[DFT (r2SCAN)] trigonal RuRhAcO6 (P312): Curie point Tc = 126 K, mean-field ordering temperature = 212 K
[r2SCAN+U] tetragonal MnSr2AsO6 (I4/m): Curie point Tc = 70 K, mean-field ordering temperature = 89 K, θCW = 89 K, magnon bandwidth = 20 meV, spin-wave stiffness coefficient = 56 meV Å², exchange stiffness constant Aex = 0.79 pJ/m
[DFT (r2SCAN)] triclinic W2NI8 (P-1): Curie point Tc = 65 K, mean-field ordering temperature = 393 K, θCW = 393 K, magnon bandwidth = 788 meV
[DFT (r2SCAN)] orthorhombic CrGaMg2N4 (Pmn21): Curie point Tc = 51 K, mean-field ordering temperature = 66 K, θCW = 66 K, magnon bandwidth = 64 meV, spin-wave stiffness coefficient = 143 meV Å², exchange stiffness constant Aex = 0.61 pJ/m
[DFT (r2SCAN)] Rb2CrI4 (I4/mmm): Curie point Tc = 329 K, mean-field ordering temperature = 689 K, θCW = 689 K, magnon bandwidth = 175 meV
[DFT (r2SCAN)] cubic AlMnTa6 (Pm-3): Curie point Tc = 740 K, mean-field ordering temperature = 887 K, θCW = 887 K, magnon bandwidth = 199 meV
[DFT (r2SCAN)] Na2AgPdF6 (P1): Curie point Tc = 13 K, mean-field ordering temperature = 15 K, θCW = 15 K, magnon bandwidth = 11 meV, spin-wave stiffness coefficient = 56 meV Å², exchange stiffness constant Aex = 0.16 pJ/m
[DFT (r2SCAN)] Sr2CrOsO6 (R-3): Curie point Tc = 546 K, mean-field ordering temperature = 773 K, θCW = -857 K, magnon bandwidth = 162 meV; vs experiment: Curie temperature 725 K (roughly, by SQUID magnetometry, on a polycrystal)
[DFT (r2SCAN)] cubic Ag7BaF12 (Im-3): Curie point Tc = 193 K, mean-field ordering temperature = 338 K, θCW = 338 K, magnon bandwidth = 665 meV
[DFT (r2SCAN)] pseudo-hollandite Cr5RbSe8: Curie point Tc = 156 K, mean-field ordering temperature = 283 K, θCW = 257 K, magnon bandwidth = 79 meV
[r2SCAN+U] rhombohedral PdNiF6 (R-3): Curie point Tc = 12 K, mean-field ordering temperature = 14 K, θCW = 14 K, magnon bandwidth = 6.8 meV, spin-wave stiffness coefficient = 23 meV Å², exchange stiffness constant Aex = 0.20 pJ/m; vs experiment: Curie temperature 6 K, Curie-Weiss temperature 4 K (LiSbF6 type)
[DFT (r2SCAN)] monoclinic PdAg3F6 (P21/c): Curie point Tc = 19 K, mean-field ordering temperature = 24 K, θCW = 24 K, magnon bandwidth = 19 meV, spin-wave stiffness coefficient = 74 meV Å², exchange stiffness constant Aex = 0.21 pJ/m
[DFT (r2SCAN)] triclinic PtRbF6 (P-1): Curie point Tc = 20 K, mean-field ordering temperature = 32 K, θCW = 32 K, magnon bandwidth = 33 meV, spin-wave stiffness coefficient = 51 meV Å², exchange stiffness constant Aex = 0.16 pJ/m
[DFT (r2SCAN)] tetragonal Zn2FeV (I4/mmm): Curie point Tc = 1000 K, mean-field ordering temperature = 1700 K, θCW = -1530 K, magnon bandwidth = 612 meV
[r2SCAN+U] rhombohedral Ni2Ra2KF9 (R3m): Curie point Tc = 32 K, mean-field ordering temperature = 92 K, θCW = -98 K, magnon bandwidth = 24 meV